With r2SCAN+rVV10, we obtain for C12H10N2NiO4 (C2/c) an electric field gradient V_zz at N of -7.03 ×10²¹ V/m², a quadrupole asymmetry parameter for nitrogen of 0.23, a size of the N NMR quadrupolar coupling C_Q of 3.47 MHz, a highest N NQR frequency of 2.80 MHz, an electric field gradient V_zz at Ni of 1.34 ×10²¹ V/m² and a quadrupole asymmetry parameter for nickel of 0.03.
Calculations on Sc4TiNi5 (No. 123) with r2SCAN yield a B_0 of 125 GPa.
With r2SCAN, we obtain for Sr3Pt2Sn4 (C2/m) an Im ε_inter at ħω = 0.5 eV of 34, an Im ε_inter at ħω = 0.75 eV of 29, an Im ε_inter at ħω = 1 eV of 30, an Im ε_inter at ħω = 1.25 eV of 26, an Im ε_inter at ħω = 1.5 eV of 20 and an Im ε_inter at ħω = 2 eV of 12.
Calculations on P63/mmc Mg(0001) on Pnma Co2Si(001) with r2SCAN+rVV10 yield a work of separation (WoS) of 2.38 J m-2, a shortest nearest-neighbor distance across the interface of 2.37 angstrom and a contact potential across the interface of -0.894 eV.
Calculations on Y4P3 (R-3m) with r2SCAN+rVV10 yield a C_abs/V of a small sphere in water (400–700 nm) of 16 μm²/μm³ and a C_abs/V of a small sphere in water (700–1350 nm) of 9.5 μm²/μm³.
With r2SCAN, we obtain for MgSc3S4 (No. 139) a colour parameter L* of 74, an a* (CIELAB colour) of 3, a color parameter b* of 65 and a C*_ab of 66.
Calculations on Rb2U2SnTe6 (C2/m) with HSE06 yield a theoretical minimum vertical gap between the valence and conduction bands of 1.42 eV.
Calculations on Ag substituting for Cd in Cd2OSe (I-42d) (1 in 16) with r2SCAN yield a total spin moment per cell of 1 Bohr magnetons and a maximum local spin moment of 0.223 Bohr magnetons.
Calculations on ScHfNi2 (Fm-3m) with r2SCAN yield a colour parameter L* of 68, an a* (CIELAB colour) of -2, a color parameter b* of -3 and a C*_ab of 3.
With r2SCAN+U, we obtain for Tutton salt K2Ni(SO4)2·6H2O an average volume per atom of 10.3 Å3/atom.
Calculations on rhombohedral Bi2Te3 (No. 166) with r2SCANh yield a C33 of 17.6 GPa, a C44 of 7.9 GPa and a C66 of 23.6 GPa. In the lab, it shows a C33 of 52 GPa (Brillouin scattering near the c axis), a C44 of 27.38 GPa (single crystal, 300 K) and a C66 of 23.35 GPa (single crystal, 300 K, sound velocity).
Calculations on Mg2Pt3O8 (No. 12) with r2SCAN yield a clamped-ion permittivity ε_∞ computed with the r2SCAN functional of 5.51.
Calculations on WMo2Te4S2 (P3m1) with r2SCAN+rVV10 yield an onset of interband transitions of 1.25 eV, a solar absorptance at zero transmittance of 59 %, a luminous transmittance of a 10 nm thick film of 35 %, a hyperbolic window width of 0.00 eV and an average interband ε₂ between 800 and 2500 nm of 1.6.
Calculations on Th3Ge2 (No. 127) with r2SCAN yield a real part of the dielectric constant at a wavelength of 633 nm of -4.6 and an Im(ε) at 633 nm of 26.
With r2SCAN, we obtain for Sc7P3 (P63mc) a Fermi-level DOS projected onto Sc 3d orbitals (per eV per Sc atom) of 0.70 and a Fermi-level DOS projected onto P 3p orbitals (per eV per P atom) of 0.044.
With r2SCAN, we obtain for HfWMn (No. 74) an electric field gradient V_zz at Mn of -2.63 ×10²¹ V/m², a quadrupole asymmetry parameter for manganese of 0.52, a size of the Mn NMR quadrupolar coupling C_Q of 21.0 MHz and a highest Mn NQR frequency of 6.01 MHz.
With r2SCAN, we obtain for AgTi2S4 (No. 227) a quadrupole asymmetry parameter for sulfur of 0.00, a size of the S NMR quadrupolar coupling C_Q of 2.98 MHz and a highest S NQR frequency of 1.49 MHz.
Calculations on SrBiMnFeO6 (No. 146) with r2SCAN+U yield a theoretical E_gap of 1.52 eV.
Calculations on TaIrTe4 (No. 8) with r2SCAN+rVV10 yield a colour parameter L* of 69, an a* (CIELAB colour) of 3, a color parameter b* of -1 and a C*_ab of 3.
Calculations on alpha-Ba2ZrF8 (at 300 K) with r2SCAN yield a third-order anharmonic force in classically sampled thermal configurations as a percent of the harmonic force of 17, a four-phonon percentage of the total scattering rate of heat-carrying phonons of 12 and a percentage of lattice thermal conductivity from wave-like tunnelling of 36.
With PET-OMAD-S (machine-learned potential), we obtain for WC-type ZrSe (P-6m2) an average volume per atom of 19.4 Å3/atom.
Calculations on Hf2TiAgN (No. 123) with r2SCAN yield a net magnetization of 0.00 μ_B/atom.
With r2SCAN, we obtain for V4Ga3Al2 (No. 12) a formation energy from the elements of -0.25 eV per atom.
With r2SCAN+rVV10, we obtain for SrMg2Bi2 (No. 164) an elastic constant C11 of 75.2 GPa, an elastic constant C12 of 23.2 GPa, an elastic constant C13 of 20.2 GPa, an elastic constant C33 of 67.1 GPa, an elastic constant C44 of 28.3 GPa and an elastic constant C14 of 5.8 GPa.